First-principles data

compound	space group	system	theory	volume [Å³/atom]	lab value
Ca₂RuZn₃	R3̄m	-	PET-MAD-S 1.6 (machine-learned potential)	18.4	-
C10H10O2S2	C2/c	-	r2SCAN+rVV10	10.1	volume 10.54 Å³/atom (153 K, diffraction)
LaGaN2	P4/nmm	-	r²SCAN	13.8	-
Sr₂Zn₃NiSi₄N₂	C222	-	PET-OMat-S (machine-learned potential)	16.7	-
Al7P2As3Bi2	R3m	+1.6% biaxial strain in the (0001) plane	SevenNet-0 (machine-learned potential)	25.4	-
TaNbZn4Tl2	P4/mmm	-0.5% biaxial strain in the (110) plane	GGA-PBEsol	16.6	-
BaHfAs₂	P6₃/mmc	-	vdW-DF2	28.8	-
NiAs-type niobium monosulfide	-	+1.5% biaxial strain parallel to (101̄0)	MACE-MPA-0 (machine-learned potential)	15.9	unstrained NbS (P63/mmc): volume 15.42 Å³/atom (diffraction)
NiAsO3	P1	-	r²SCAN	11.8	-
Ti₄ZnGaN₂	P6̄m2	superlattice with 1/1 periodicity	GGA-PBEsol	12.7	-
AgCoRuF₆	P3̄1c	-	r2SCAN+U	14.3	-
Cu4(NH3)(CN2)2	P63mc	-	r²SCAN	10.7	-
HfZrPt₂GaBi	I4̄	-	PET-OMAD-S (machine-learned potential)	20.8	-
B2 NiMn	Pm3̄m	-2% uniaxial deformation along [001]	r²SCAN	12.4	unstrained NiMn (Pm-3m): volume 13.23 Å³/atom (diffraction)
BaSrPtI	P2₁/m	-	GGA-PBEsol	33.6	-
LaYSeS	R3m	-	HSE	24.4	-
In₂Ga₃AsP₄	R3m	-	DFT-LDA	22.2	-
HfW	P4/nmm	-	optB88-vdW	18.9	-
Sr₂RhCd	Fm3̄m	-	r²SCAN	27.3	-
YTiO₃	P1	-	r2SCAN+U	13.0	YTiO3 (Pnma): volume 11.47 Å³/atom (127 K, diffraction)
Ba₂SrTi₃O₉	Amm2	-4.5% biaxial strain parallel to (010)	GGA-PBEsol	11.7	-
K₃Y₂SbTe₆	C2/m	-	r2SCAN+rVV10	35.1	-
LaPd2In	P63/mmc	-	r²SCAN	22.1	volume 21.84 Å³/atom (293 K, diffraction)
Mn₂TeCl₂	I4̄m2	-	r2SCAN+rVV10	26.8	-
La₃In₃Sc₂O₁₂	R3	-	r²SCAN	14.7	-
Sc₃Se₂S₂	C2/m	-	r²SCAN	21.3	-
Cs₂IF	P4/nmm	-	r2SCAN+rVV10	40.5	-
Na₂CuCoF₆	P2₁/c	-	HSE	11.9	-
Cu₃SbS₄	P4̄3m	-	GGA-PBEsol	19.2	Cu3SbS4 (I-42m): volume 19.49 Å³/atom (diffraction)
C₆H₁₃ClN₂	Cmc2₁	under an applied pressure of 3 GPa	DFT-LDA	6.5	C6H13ClN2 (Cmc21) at ambient pressure: volume 8.63 Å³/atom (295 K, diffraction)
Pb₂HgSSe₂	I4mm	-	PET-OMAD-S (machine-learned potential)	25.6	-
anti-Ruddlesden-Popper Ca4Sb2O	I4/mmm	-	r2SCAN+rVV10	25.2	volume 25.53 Å³/atom (diffraction)